Calculated properties

Crystal & Symmetry & System & Method & Remark & Result & observed \\
\hline
SnHf₂SiO₈ & Cmmm, orthorhombic & - & r2SCAN & - & lowest zone-centre optic mode frequency (negative when imaginary) 83.96 1/cm; average linear thermal expansion coefficient at 300 K 3.436 ×10⁻⁶ K⁻¹; mean Gruneisen parameter ⟨γ⟩ (300 K) 0.917; Cp(300 K) 216.6 J/(mol K); entropy at 298.15 K 197.4 J/(mol K) & - \\
PbReO3F3 & R3 & - & a learned potential, harmonic, on a structure that the potential relaxed and DFT didn't & - & upper edge divided by lower edge of the lowest-frequency gap in the phonon spectrum computed with a machine-learning force field (1 without a gap) 1.05; zero-point energy from a machine-learned potential 61.0 meV/atom; harmonic lattice entropy at 298 K from ML force field phonons 214.4 J/(mol K) & - \\
Co₈N & Fm3̄m, cubic & - & PBEsol+DMFT & - & Sommerfeld parameter γ 133.56 mJ/(mol K²) & - \\
SrZnO₂ & P3₁21, trigonal & - & r2SCAN & - & constant-volume heat capacity at 50 K 20.8 J/(mol K); constant-volume heat capacity at 100 K 45.2 J/(mol K); constant-volume heat capacity at 200 K 72.8 J/(mol K); constant-volume heat capacity at 298 K 84.4 J/(mol K); constant-volume heat capacity at 600 K 95.2 J/(mol K); constant-volume heat capacity at 1000 K 98.0 J/(mol K) & - \\
Ag₂Ga₂Se₃S & C2, monoclinic & - & r2SCAN & - & vibrational entropy at 50 K 59.2 J/(mol K); vibrational entropy at 100 K 132.8 J/(mol K); vibrational entropy at 200 K 242.4 J/(mol K); vibrational entropy at 298 K 315.2 J/(mol K); vibrational entropy at 600 K 450.4 J/(mol K); vibrational entropy at 1000 K 551.2 J/(mol K) & - \\
HfSn₂GeO₈ & C2/m, monoclinic & - & PET-OMAD-S (machine-learned potential) & - & lowest zone-centre optic mode frequency (negative when imaginary) 82.90 1/cm; average linear thermal expansion coefficient at 300 K 4.125 ×10⁻⁶ K⁻¹; mean Gruneisen parameter ⟨γ⟩ (300 K) 0.899; Cp(300 K) 226.1 J/(mol K); entropy at 298.15 K 218.9 J/(mol K) & - \\
SrRhNiGa2 & I-4m2 & (100) surface, 4.1 Å film & PBEsol+DMFT & - & Sommerfeld parameter γ 10.190 mJ/(mol K²) & - \\
ZrVSe₂Te₂ & P2/m, monoclinic & - & PBEsol+DMFT & - & Sommerfeld parameter γ 34.572 mJ/(mol K²) & - \\
HfZn & Pm-3m & - & r2SCAN, harmonic, at constant volume & - & r²SCAN-calculated harmonic lattice heat capacity Cv at 298 K 48.0 J/(mol K) & - \\
NpFe₂Si₂ & I4/mmm, tetragonal & - & r2SCAN & - & energy above the hull (EAH) 0.0 meV/atom; cohesive energy per atom 5.05 eV atom⁻¹; Fermi-level density of states 0.44 per eV per atom; γ_bare 5.25 mJ/(mol K²); ρ 8.56 g/cm³; ΔHf (incl. SOC) -0.434 eV atom⁻¹ & - \\
Bi-2234 (Sr₂Ca₃Bi₂Cu₄O₁₂) & - & - & r2SCAN & - & energy above the hull (EAH) 71 meV/atom; cohesive energy per atom 4.67 eV atom⁻¹; Fermi-level density of states 0.11 per eV per atom; γ_bare 5.8 mJ/(mol K²); ρ 6.20 g/cm³; ΔHf (incl. SOC) -1.854 eV atom⁻¹ & - \\
YNiCuAl & R3m & - & r2SCAN & - & energy above the hull (EAH) 30 meV/atom; cohesive energy per atom 4.53 eV atom⁻¹; Fermi-level density of states 0.56 per eV per atom; γ_bare 5.24 mJ/(mol K²); ρ 5.75 g/cm³ & - \\
MgSO₄ & Pmn2₁, orthorhombic & - & r2SCAN & - & lowest zone-centre optic mode frequency (negative when imaginary) 170.6 1/cm; average linear thermal expansion coefficient at 300 K 10.71 ×10⁻⁶ K⁻¹; mean Gruneisen parameter ⟨γ⟩ (300 K) 1.114; Cp(300 K) 95.88 J/(mol K); entropy at 298.15 K 86.64 J/(mol K) & MgSO4 (Cmcm): linear thermal expansion coefficient = 12.5 10⁻⁶/K (300 K, neutron powder diffraction); MgSO4 (orthorhombic): standard entropy = 91.6 J/(mol K) (298 K); MgSO4 (phase not stated): heat capacity = 23.06 cal/(mol K) (298 K) \\
a-AlYON (22.4 at.% Al, 19 at.% Y, 51.6 at.% O and 7 at.% N) & - & - & r2SCAN+rVV10 & a learned potential made the glass & S_vib(300 K) 2.07 k_B per atom; energy of zero-point motion 76.6 meV/atom & - \\
La₂RhSi₂ & C2/m, monoclinic & - & r2SCAN & - & energy above the hull (EAH) 57 meV/atom; cohesive energy per atom 5.43 eV atom⁻¹; Fermi-level density of states 0.48 per eV per atom; γ_bare 5.70 mJ/(mol K²); ρ 6.32 g/cm³ & - \\
AlB2-type NbB2 & P6/mmm & -0.8% biaxial strain in the (10-10) plane & PBEsol+DMFT & - & Sommerfeld parameter γ 2.655 mJ/(mol K²) & unstrained NbB2 (P6/mmm): Sommerfeld coefficient = 2.361 mJ/(mol K²) \\
Ba₂AgGe & P2₁/m, monoclinic & - & r2SCAN & - & energy above the hull (EAH) 78 meV/atom; cohesive energy per atom 3.16 eV atom⁻¹; Fermi-level density of states 0.69 per eV per atom; γ_bare 6.48 mJ/(mol K²); ρ 5.38 g/cm³ & - \\
Fe₅Ni₄ & I4/mmm, tetragonal & - & r2SCAN & - & constant-volume heat capacity at 50 K 36.0 J/(mol K); constant-volume heat capacity at 100 K 117.0 J/(mol K); constant-volume heat capacity at 200 K 186.3 J/(mol K); constant-volume heat capacity at 298 K 206.1 J/(mol K); constant-volume heat capacity at 600 K 219.6 J/(mol K); constant-volume heat capacity at 1000 K 222.3 J/(mol K) & - \\
Zn₂Co₃IrS₈ & P4̄3m, cubic & - & r2SCAN, harmonic & - & upper-to-lower edge frequency ratio of the lowest phonon band gap (r2SCAN, 1 if no gap) 1.02; phonon zero-point energy computed with the r2SCAN functional 49.7 meV/atom; lattice vibrational entropy (r2SCAN, T = 298 K) 319 J/(mol K) & - \\
La₄NiBr₅ & Immm, orthorhombic & - & r2SCAN+rVV10 & - & energy above the hull (EAH) 17 meV/atom; cohesive energy per atom 4.56 eV atom⁻¹; Fermi-level density of states 0.31 per eV per atom; γ_bare 7.2 mJ/(mol K²); ρ 5.57 g/cm³ & - \\
La3CoIn3Si2 & P-62m & - & r2SCAN & - & energy above the hull (EAH) 106 meV/atom; cohesive energy per atom 4.27 eV atom⁻¹; Fermi-level density of states 0.30 per eV per atom; γ_bare 6.39 mJ/(mol K²); ρ 6.74 g/cm³ & - \\
Ni₇Ir₃ & C2/m, monoclinic & - & r2SCAN, quasi-harmonic to first order, at constant pressure, with the electrons' part, if any & - & Cp(300 K) from r2SCAN 246 J/(mol K) & - \\
NbO₂ & C2, monoclinic & - & r2SCAN & - & energy above the hull (EAH) 102 meV/atom; cohesive energy per atom 6.73 eV atom⁻¹; Fermi-level density of states 0.12 per eV per atom; γ_bare 0.84 mJ/(mol K²); ρ 5.36 g/cm³ & NbO2 (I41/a): density = 5.9 g/cm³ (X-ray); NbO2 (tetragonal, I41/a): cohesive energy = 6.9272 eV per atom (0 K) \\
Sr₂AgZn₃ & Cm, monoclinic & - & r2SCAN & - & energy above the hull (EAH) 12 meV/atom; cohesive energy per atom 2.07 eV atom⁻¹; Fermi-level density of states 0.62 per eV per atom; γ_bare 8.76 mJ/(mol K²); ρ 5.56 g/cm³ & - \\